When Cs4Sr4AsPBi2 (space group #107) is calculated with MACE-MPA-0 (machine-learned potential), the volume per atom is 45 Å³/atom.
When Li5AgCu4 (space group #65) (ε_[100] = -2.25%, uniaxial) is calculated with HSE12, the volume per atom is 14 Å³/atom.
When Sr3SnOSe4 (space group #29) is calculated with r2SCAN, the volume per atom is 27 Å³/atom.
When Sr2Ir3AgGa4 (space group P-4m2) is calculated with r2SCAN, the volume per atom is 20 Å³/atom.
When La2Zn2BN3 (space group Immm) is calculated with r2SCAN, the volume per atom is 16 Å³/atom.
We ran PBEsol+SOC on ThOsH6 (space group R-3m) (at 4 GPa) and found that its volume per atom is 8 Å³/atom.
When antiperovskite Ca3SnO (space group Pm-3m) is calculated with r2SCAN, the volume per atom is 22 Å³/atom. Experiment gives it a volume of 22.59 Å³/atom (diffraction).
When Ag3AuSe2 (space group #214) is calculated with r2SCAN, the volume per atom is 21 Å³/atom. Measurements on Ag3AuSe2 (I4132) find a volume of 20.52 Å³/atom (diffraction).
When InTi3N2 (space group #194) is calculated with r2SCAN, the volume per atom is 13 Å³/atom.
We ran r2SCAN on TiMo3Sn2 (space group P3m1) and found that its volume per atom is 22 Å³/atom.
When CsK2Mo3F12 (space group R-3m) is calculated with r2SCAN+U, the volume per atom is 19 Å³/atom.
When YAsO3 (space group #148) is calculated with r2SCAN+rVV10, the volume per atom is 17 Å³/atom.
When LiMgV4N6 (space group P6322) is calculated with r2SCAN, the volume per atom is 8 Å³/atom.
When BaSnO2 (space group #14) is calculated with r2SCAN, the volume per atom is 20 Å³/atom.
When V2O3 (space group #73) is calculated with r2SCAN+U, the volume per atom is 10 Å³/atom. As measured, V2O3 (R-3c) has a volume of 9.86 Å³/atom (diffraction).
We ran r2SCAN+rVV10 on Tl3Mn2SbSe6 (space group #12) and found that its volume per atom is 25 Å³/atom.